Calculated properties

Sr3Nb4O12 [P4/mmm]; DFT-r2SCAN; mean atomic volume: 13.5 Å³ per atom
cubic Laves phase lanthanum dialuminide; PBEsol+SOC; mean atomic volume: 21.8 Å³ per atom
zinc-blende CdSe [F-43m], +0.8% biaxial strain in the (001) plane; PET-MAD-S 1.6 (machine-learned potential); mean atomic volume: 29.0 Å³ per atom [expt.: unstrained CdSe (P63mc): volume = 28.05 Å³/atom (diffraction)]
YCoSi2 [Cmcm]; r2SCAN+rVV10; mean atomic volume: 16.0 Å³ per atom
damiaoite (PtIn2); DFT-r2SCAN; mean atomic volume: 21.9 Å³ per atom [expt.: volume = 21.37 Å³/atom (diffraction)]
Ga4SbAs3 [P-43m]; DFT (LDA); mean atomic volume: 23.4 Å³ per atom
sudburyite (PdSb) [P63/mmc]; PET-OMat-S (machine-learned potential); mean atomic volume: 21.1 Å³ per atom [expt.: volume = 20.10 Å³/atom (diffraction)]
lithium borofluoride [Cmcm]; r2SCAN0; mean atomic volume: 10.1 Å³ per atom [expt.: LiBF4 (P3121): volume = 12.67 Å³/atom (200 K, diffraction)]
Th6GaGe2 [I4/mcm]; DFT-r2SCAN; mean atomic volume: 28.0 Å³ per atom
Mg3(BO3)2 [Pnnm]; DFT-r2SCAN; mean atomic volume: 9.3 Å³ per atom [expt.: volume = 9.29 Å³/atom (diffraction)]
Tl6AsCl3 [R-3c]; r2SCAN+rVV10; mean atomic volume: 32.2 Å³ per atom
MnPoBr6 [R3]; r2SCAN+U+rVV10; mean atomic volume: 31.7 Å³ per atom
D022 NbPd3; DFT-PBEsol; mean atomic volume: 14.9 Å³ per atom [expt.: volume = 15.01 Å³/atom (diffraction)]
Rh6Sn5B2 [P-62m]; DFT-r2SCAN; mean atomic volume: 16.2 Å³ per atom [expt.: volume = 15.92 Å³/atom (diffraction)]
TaC2 [P6/mmm]; SCAN; mean atomic volume: 9.1 Å³ per atom
LuCu3S3 [C2/m]; DFT-PBE; mean atomic volume: 18.5 Å³ per atom
Ag2AlBS4 [P222_1]; DFT-r2SCAN; mean atomic volume: 18.6 Å³ per atom
CeOF2 [Pnma]; DFT-r2SCAN; mean atomic volume: 13.6 Å³ per atom
Ti3VO6 [C2]; r2SCAN+U+rVV10; mean atomic volume: 10.8 Å³ per atom
KAsSe2 [P-1]; r2SCAN+rVV10; mean atomic volume: 30.2 Å³ per atom [expt.: KAsSe2 (P1): volume = 30.79 Å³/atom (diffraction)]
hcp elemental cadmium [P6_3/mmc]; WC; mean atomic volume: 20.5 Å³ per atom [expt.: volume = 21.59 Å³/atom (diffraction)]
BaSn4Ta4O15 [Cm]; DFT-r2SCAN; mean atomic volume: 15.6 Å³ per atom
Cs2PoSe2 [Immm]; DFT-r2SCAN; mean atomic volume: 38.9 Å³ per atom
α-MoB2 [P6/mmm]; DFT-PBEsol; mean atomic volume: 8.6 Å³ per atom [expt.: volume = 8.27 Å³/atom (diffraction)]
Li3V5O8 [P2/m]; r2SCAN+U; mean atomic volume: 9.2 Å³ per atom
beta-cristobalite silicon(IV) oxide [I-42d]; DFT-r2SCAN; mean atomic volume: 15.0 Å³ per atom [expt.: SiO2 (P3121): volume = 12.62 Å³/atom (diffraction)]
rock-salt BaSe [Fm-3m], at 1.5 GPa; DFT (LDA); mean atomic volume: 33.2 Å³ per atom [expt.: BaSe (Fm-3m) at ambient pressure: volume = 35.94 Å³/atom (diffraction)]
W3Ru [Pm-3m]; DFT-PBEsol; mean atomic volume: 15.2 Å³ per atom
Be2(BO3)F [R32]; DFT-r2SCAN; mean atomic volume: 10.1 Å³ per atom [expt.: Be2(BO3)F (C2/c): volume = 10.13 Å³/atom (diffraction)]
La3ScO6 [Amm2]; MACE-MPA-0 (machine-learned potential); mean atomic volume: 16.0 Å³ per atom
B2 YZn [Pm-3m]; DFT-r2SCAN; mean atomic volume: 22.7 Å³ per atom [expt.: volume = 22.90 Å³/atom (diffraction)]
face-centered cubic iridium; optB86b-vdW; mean atomic volume: 14.4 Å³ per atom [expt.: volume = 14.15 Å³/atom (diffraction)]